Simulation summary

FeCo3 (space group Fm-3m)
functional: r2SCAN
zero-point lattice expansion ΔV/V: 0.46 % of volume
300 K volume: 11.28 Å³ per atom
mass density at 300 K: 8.56 g/cc
static bulk modulus: 202 GPa
bulk modulus K at T = 0 K: 198 GPa
bulk modulus K at T = 300 K: 194 GPa

A15 V3Co
functional: r2SCAN
zero-point lattice expansion ΔV/V: 0.38 % of volume
300 K volume: 12.38 Å³ per atom
mass density at 300 K: 7.10 g/cc
static bulk modulus: 227 GPa
bulk modulus K at T = 0 K: 224 GPa
bulk modulus K at T = 300 K: 221 GPa

Nb3Se4 (niobium selenide) (space group P63/m)
functional: r2SCAN
zero-point lattice expansion ΔV/V: 0.35 % of volume
300 K volume: 22.23 Å³ per atom
mass density at 300 K: 6.35 g/cc
static bulk modulus: 74 GPa
bulk modulus K at T = 0 K: 73 GPa
bulk modulus K at T = 300 K: 71 GPa
experiment: volume 21.48 Å³/atom (diffraction)